LiHgBr3 (space group #36) by HSE06 => calculated min. direct gap 2.89 eV, calculated band gap with SOC 2.80 eV, calculated minimum vertical band gap in the presence of SOC 2.81 eV
Cd2OS (space group #8) by HSE06 => calculated min. direct gap 1.19 eV, calculated band gap with SOC 1.19 eV
MgCdSb4 (space group #5) by HSE06 => calculated min. direct gap 1.30 eV
Cs2AlCl5 (space group #14) by r²SCAN+rVV10 => calculated min. direct gap 5.02 eV
Na3PS4 (space group I-43m), no spin by r²SCAN+rVV10 => calculated min. direct gap 2.61 eV; vs expt.: Na3PS4 (P-421c): band gap = 4.05 eV (powder, UV-vis diffuse reflectance)
BiMnO4 (space group #63) by HSE06 => calculated min. direct gap 2.49 eV, calculated band gap with SOC 2.11 eV
Mg(NO3)2 (space group #205) by GW (G₀W₀@r²SCAN) => calculated min. direct gap 8.35 eV, Z factor at the valence band edge 0.79, QP weight at the CBM 0.82
AgAsS2 (space group #14) by HSE06 => calculated min. direct gap 1.46 eV, calculated band gap with SOC 1.22 eV; vs expt.: AgAsS2 (phase not stated): smallest direct gap = 2.14 eV (293 K, photoconductivity spectral maximum), band gap = 2.11 eV (295 K, indirect, polarization parallel to crystal axis, indirect absorption edge)
MgGeAs2 (space group #122) by HSE06 => calculated min. direct gap 1.51 eV, calculated band gap with SOC 1.45 eV, mass density 4.15 g/cm3, decomposition energy (negative if stable) 8 meV atom⁻¹
CsCuZrSe3 (space group #63) by HSE06 => calculated min. direct gap 1.02 eV
CuMgAs2O7 (space group #14) by HSE06 => calculated min. direct gap 4.31 eV
Sr3Ce2O6 (space group #12) by HSE06 => calculated min. direct gap 2.71 eV, calculated band gap with SOC 2.61 eV
KLi2PbF8 (space group #2) by HSE06 => calculated min. direct gap 4.30 eV, calculated band gap with SOC 4.25 eV
Y2PoO2 (space group #139) by HSE06 => calculated min. direct gap 2.39 eV, calculated band gap with SOC 1.01 eV, calculated minimum vertical band gap in the presence of SOC 1.65 eV
CaHfO3 (space group #148) by HSE06 => calculated min. direct gap 6.75 eV, calculated band gap with SOC 6.66 eV, calculated minimum vertical band gap in the presence of SOC 6.72 eV
FrF4 (space group P21/c) by r²SCAN => calculated min. direct gap 2.62 eV, calculated band gap with SOC 2.49 eV, calculated minimum vertical band gap in the presence of SOC 2.52 eV